DFT results

Cu2 Hg1 Se1 Si1 Te3 (Cm) by HSE06 hybrid DFT => calculated band gap 0.70 eV
Au3 Ba2 Ga1 (Pmm2) by r2SCAN+SOC => volume 28.0 Å³ per atom
C₁₃H₁₃NO₂ (P2₁) by r2SCAN+rVV10 shifted to the HSE06 gap => refractive index at long wavelengths 1.77, electronic permittivity 3.13, refractive index at 589 nm 1.82, birefringence at long wavelengths 0.190, birefringence at 589 nm 0.217, Abbe number 20
Ge1 Sc1 Si1 (Cmcm) by r2SCAN meta-GGA => width of hyperbolic range 0.00 eV, mean interband ε2 from 800 to 2500 nm 36
Cl12 La7 Rh1 (R3̄) by r2SCAN+rVV10 => electrons per atom (filled shells, La 5d) 1.7, band centre from the valence band top (filled shells, La 5d) -3.33 eV, electrons per atom (filled shells, La 4f) 0.2, band centre from the valence band top (filled shells, La 4f) -3.34 eV, electrons per atom (filled shells, Rh 4d) 8.0, band centre from the valence band top (filled shells, Rh 4d) -3.09 eV
La2GeMoO8 (I-4) by r2SCAN meta-GGA => gap slope with pressure 16.5 meV/GPa, calculated gap slope with log volume -2.17 eV, calculated least direct gap slope with log volume -3.32 eV, hydrostatic bulk modulus 131 GPa
AgAlSiSe4 (I-4), holes by HSE06 with spin–orbit coupling => Seebeck coefficient at 600 K (doping 1e+18 per cm³) 723 μV/K, Seebeck coefficient at 600 K (doping 1e+19 per cm³) 525 μV/K, Seebeck coefficient at 600 K (doping 1e+20 per cm³) 329 μV/K, Seebeck coefficient at 600 K (doping 1e+21 per cm³) 147 μV/K
BeTe(110)/Ga₂AsP(100) [zincblende (110)], fit 3 by r2SCAN+rVV10 with dielectric-dependent hybrid r2SCAN band edges (remark: this method missed its lab check) => valence offset (film less substrate) -0.21 eV, conduction offset (film less substrate) 0.67 eV
Pt(110)/ScSi(010) junction by r2SCAN+rVV10 => work of separation 5.36 J/m², shortest distance across 2.31 Å, contact potential 2.79 eV
Co1 Ir3 La2 P4 (P4̄m2) by r2SCAN meta-GGA => resistivity times mean free path along worst axis 40.4 ×10⁻¹⁶ Ω m²
a-Se₇₂Te₂₀Ge₈ by r2SCAN+rVV10 (remark: a learned potential made the glass) => static dielectric constant 17.8
Hf1 Mn1 Si1 (P6̄2m) by r2SCAN meta-GGA => net magnetic moment 0.88 μB per atom
rutile GeO₂, ε_biax = -2.25% in the (110) plane, all other strains zero by OFR2 => calculated smallest direct gap 2.311 eV [observed: unstrained GeO2 (rutile, P42/mnm): band gap 4.68 eV (10 K, optical absorption)]
C₁₂H₂₄CdCl₆N₄O₂ (P1̄) by r2SCAN+rVV10 => mean Bader basin volume (N) 12.9 Å³, mean Bader basin volume (H) 4.0 Å³, mean Bader basin volume (Cd) 15.9 Å³, mean Bader basin volume (C) 10.0 Å³, mean Bader basin volume (O) 18.8 Å³, mean Bader basin volume (Cl) 31.4 Å³
In2 Ta1 Ti3 (P3̄m1) by r2SCAN meta-GGA => formation energy -0.19 eV per atom
NiPt5Zn6 (P2/m) by r2SCAN meta-GGA => permittivity at 633 nm (ε1) -5.5, permittivity at 633 nm (ε2) 15